With r2SCAN+rVV10, we obtain for Sn4SbTe7 [P-3m1] an average volume per atom of 32.1 Å³ per atom. Calculations on AlV₃C₂ [P6₃/mmc] with DFT-r2SCAN yield an average volume per atom of 10.9 Å³ per atom. With PET-OMat-S (machine-learned potential), we obtain for Ru₄Nb₄CN₃ [I4mm] an average volume per atom of 12.3 Å³ per atom. Calculations on Er3Cu4Si4 [Immm] with DFT-r2SCAN yield an average volume per atom of 16.3 Å³ per atom. Calculations on CdP4 [P21/c] with r2SCAN-L yield an average volume per atom of 20.8 Å³ per atom. As measured, it has a volume of 20.67 Å³/atom (diffraction). Calculations on RbScGeS3 [P21/m] with r2SCAN+rVV10 yield an average volume per atom of 25.3 Å³ per atom. With DFT-HSE06, we obtain for Au₃Na₂KP₂ [R-3m] an average volume per atom of 23.8 Å³ per atom. Calculations on CsC8 [P6/mmm] with DFT-r2SCAN yield an average volume per atom of 14.3 Å³ per atom. Calculations on TlCuSO₅H [P2₁/m] with r2SCAN+U+rVV10 yield an average volume per atom of 12.5 Å³ per atom. As measured, it has a volume of 12.96 Å³/atom (diffraction). With r2SCAN+U, we obtain for ZnNiAl4O8 [R3m] an average volume per atom of 9.4 Å³ per atom. Calculations on NiPt₄Ag₅ [Pmmm] with DFT (LDA) yield an average volume per atom of 14.9 Å³ per atom. With DFT-HSE06, we obtain for chalcopyrite MgGeP₂ an average volume per atom of 22.0 Å³ per atom. With vdW-DF3-opt1, we obtain for Ti₂Ta₂CN [P-3m1] an average volume per atom of 12.9 Å³ per atom. Calculations on PdIrCo [Pmmn] with DFT-r2SCAN yield an average volume per atom of 13.5 Å³ per atom. With DFT-r2SCAN, we obtain for Sr5Bi2O2 [Ima2] an average volume per atom of 30.4 Å³ per atom. With DFT-HSE06, we obtain for Au₃PtSr₂ [R-3m] an average volume per atom of 22.2 Å³ per atom. With DFT-r2SCAN, we obtain for RbF₂ [I4/mmm] an average volume per atom of 19.2 Å³ per atom. With r2SCAN+rVV10, we obtain for Pd₂S [P6₃/mmc] an average volume per atom of 15.7 Å³ per atom. With r2SCAN+rVV10, we obtain for In₂PbTe₃ [Immm] an average volume per atom of 31.3 Å³ per atom. With DFT-r2SCAN, we obtain for YNaO₂ [R-3m] an average volume per atom of 13.8 Å³ per atom. Experiment gives YNaO2 (C2/c) a volume of 13.62 Å³/atom (diffraction). With DFT (LDA), we obtain for TiP-type HfP an average volume per atom of 17.2 Å³ per atom. Calculations on W₂NbS₅Te [Cm] with r2SCAN+D3(BJ) yield an average volume per atom of 19.7 Å³ per atom. With r2SCAN+U, we obtain for FeCaF₆ [P-1] an average volume per atom of 13.8 Å³ per atom. Calculations on CsRb3W2S8 [P-3m1] with r2SCAN+rVV10 yield an average volume per atom of 35.8 Å³ per atom.